crystal & symmetry & case & lab value & functional & remark & result \\
\hline
Cu15Ga intermetallic & No. 123 & - & - & DFT-r2SCAN & - & R(450 nm) 57 %; R(550 nm) 68 %; R(633 nm) 77 %; R(650 nm) 79 % \\
CuAl0.5Rh0.5O2 & R-3m & random alloy & - & DFT-r2SCAN & - & heat of mixing 3.1 meV/atom; mixing enthalpy interaction parameter 0.050 eV per shared site; ρ 6.18 g/cm³; departure of the cell volume from Vegard's law (positive if larger) 0.0 % \\
BaZr3N4 (barium zirconium nitride) & No. 194 & - & - & DFT-r2SCAN & - & visible light transmittance of a 10 nm film 86 %; bandwidth of hyperbolic dispersion 0.00 eV; average interband ε₂ between 800 and 2500 nm 15 \\
TaNb2W intermetallic & No. 216 & - & - & DFT-r2SCAN & - & Im ε_inter at ħω = 3 eV 20; Im ε_inter at ħω = 5 eV 24 \\
CrIrO4 (chromium iridium oxide) & No. 65 & - & - & r2SCAN+U & - & calculated E_g (with SOC) 0.00 eV \\
MnIr3 intermetallic & No. 139 & - & - & DFT-r2SCAN & - & unsigned on-site spin magnetic moment (Mn, w/ SOC) 3.45 μ_B \\
Ga3AlO3 & P21/c & - & - & DFT-r2SCAN & - & ρ 5.06 g/cm³; E_compound − E_competing phases 77 meV/atom; cohesive energy 4.81 eV per atom; N(E_F) 0.06 per eV per atom \\
Hf2PdPt3 & Pmc21 & - & - & DFT-r2SCAN & - & Im ε_inter at ħω = 3 eV 16; Im ε_inter at ħω = 5 eV 13 \\
Sc3HfSb4 (scandium hafnium antimonide) & No. 65 & - & - & r2SCAN+rVV10 & - & elastic stiffness C11 139 GPa; elastic stiffness C12 25.2 GPa; elastic stiffness C13 76.2 GPa; elastic stiffness C22 192 GPa; elastic stiffness C23 24.9 GPa; elastic stiffness C33 139 GPa \\
LaNi2Sn intermetallic & No. 51 & - & - & DFT-r2SCAN & - & elastic stiffness C44 15.0 GPa; elastic stiffness C55 6.3 GPa; elastic stiffness C66 60.7 GPa \\
HfTi2N2 & Immm & at 7.5 GPa & - & PET-OMat-S (machine-learned potential) & - & lowest optical phonon frequency at Γ (imaginary shown as negative) 119.5 cm^-1 \\
ScAlSi (scandium aluminum silicide) & No. 63 & - & - & DFT-PBEsol & - & atomic volume 17.0 Å³/atom \\
CuMgMn3O8 (copper magnesium manganese oxide) & No. 8 & - & - & r2SCAN+U and HSE06 & - & position of the strongest infrared absorption band 440 cm^-1; integrated IR intensity (strongest peak) 2940 km/mol; total IR intensity 10777 km/mol; maximum polar LO phonon wavenumber 737 cm^-1 \\
Ca4LaY3Te8 & R-3m & Se substituting for Te (next to 3 Ca, 1 La and 2 Y), 1 in 16 & - & BEEF-vdW & doubtful: it includes the strain energy of another functional's geometry & substitution energy -0.71 eV \\
FeIr6Ga5 intermetallic & No. 71 & - & - & DFT-r2SCAN & - & Ga 4p orbital occupancy per atom 2.2; mean energy of the filled gallium 4p states measured from the Fermi level -5.69 eV \\
ZrO2 & Pca21 & interstitial O, in the growth that favours it most & - & r2SCAN with HSE06 band edges & - & formation energy (charge 0, Fermi level at VBM) 2.66 eV; formation energy (charge -1, Fermi level at VBM) 5.18 eV; formation energy (charge -2, Fermi level at VBM) 6.98 eV \\
Mn2VO5 (manganese vanadium oxide) & No. 12 & - & - & harmonic phonons (r2SCAN+U, with PBEsol+U's Born charges) & - & softest zone-centre optic mode frequency (r²SCAN+U, negative when imaginary) 95 cm^-1; highest Γ-point phonon frequency without LO-TO splitting (r2SCAN+U) 929 cm^-1; lowest phonon frequency at cell-doubling wave vectors (r2SCAN+U, negative if imaginary) 33 cm^-1; imaginary soft-mode frequency from r2SCAN with a Hubbard U correction (most negative value, 0 if none) 0 cm^-1; highest lattice vibrational frequency from r2SCAN with a Hubbard U correction 991 cm^-1; ⟨ω_ph⟩ (r2SCAN+U) 371 cm^-1 \\
Zn2NCl & No. 33 & temperature: 300 & - & Boltzmann equation in PBEsol & - & phonon ⟨Γ/ω⟩ at 300 K (PBEsol, BTE) 10.80 % \\
TaRu2Co & P4/mmm & - & - & DFT-r2SCAN & - & room-temperature resistivity 13.6 μΩ cm \\
CsOsF6 (cesium osmium fluoride) & No. 166 & +1% uniaxial deformation along [1-100] & - & DFT-r2SCAN & doubtful & effective mass of electrons 5.51 m₀ \\
benitoite-type BaSnSi3O9 & - & missing O atom (v_O), 6k position, fractional coordinates 0.42, 0.28, 0.25, growth optimized for forming this defect & - & r2SCAN with HSE06 band edges & further charges may be stable & defect formation energy E^f for a mid-gap Fermi level 2.91 eV \\
Cu2Si2AsP3 & No. 5 & for T = 300 K & - & DFT-r2SCAN & - & upper cut-off frequency enclosing 50% of the integrated spectral thermal conductivity κ(ω) 50 cm^-1; upper cut-off frequency enclosing 90% of the integrated spectral thermal conductivity κ(ω) 113 cm^-1 \\
Y2Co3Si5 (yttrium cobalt silicide) & No. 15 & (001) face & - & DFT-r2SCAN & - & surface energy σ 1.55 J/m² \\
SrCa2BiN & P4/mmm & - & - & r2SCAN+rVV10 & - & band gap pressure coefficient -9.8 meV/GPa; calculated volumetric deformation potential of the energy gap 0.55 eV; calculated volume deformation potential of the minimum direct band gap 0.55 eV; bulk modulus 56.5 GPa \\
Nb3VSn2C2 (niobium vanadium tin carbide) & No. 156 & (0001) face, V-terminated, with C beneath & - & DFT-r2SCAN & - & work function 4.42 eV \\
Sr2HfO3 (strontium hafnium oxide) & No. 71 & - & - & DFT-r2SCAN & - & E_form -2.93 eV per atom \\
LiCl(100)/InP(100) interface & - & - & - & r2SCAN+rVV10 with HSE06 band edges & - & VBO (LiCl relative to InP) -2.97 eV; CBO (LiCl relative to InP) 3.54 eV \\
Pd2InSi (palladium indium silicide) & No. 59 & - & - & DFT-r2SCAN & - & nearest-neighbour Pd–Si distance 2.40 Å; nearest-neighbour Pd–In distance 2.84 Å \\
Pb2Cd6Se7S & No. 8 & - & - & DFT-PBEsol & - & atomic volume 23.5 Å³/atom \\
I4/mmm OsAl2(110) on Pnma Sb2Se3(100) & - & - & - & r2SCAN+rVV10 & - & work of separation 1.30 J/m²; shortest nearest-neighbour distance across the interface 2.46 Å; interface dipole potential -0.29 eV \\
BaMnAsO6 & No. 149 & - & - & r2SCAN+U & - & color coordinate L* 40; CIELAB a* -5; colour coordinate b* -8; CIELAB chroma 10 \\
kotulskite (PdTe) & - & - & electron–phonon coupling constant = 0.7 (polycrystal, by McMillan's formula, McMillan formula from Tc and a Debye temperature of 200 K), superconducting temperature = 3.85 K (B8_1) & DFT-r2SCAN & - & total e–ph coupling constant 0.80; relative contribution of the three lowest phonon branches to λ 47 %; superconducting transition temperature 4.0 K; T_c (anisotropic) 4.2 K; superconducting transition temperature from the McMillan formula 4.2 K; Allen-Dynes superconducting critical temperature 4.4 K \\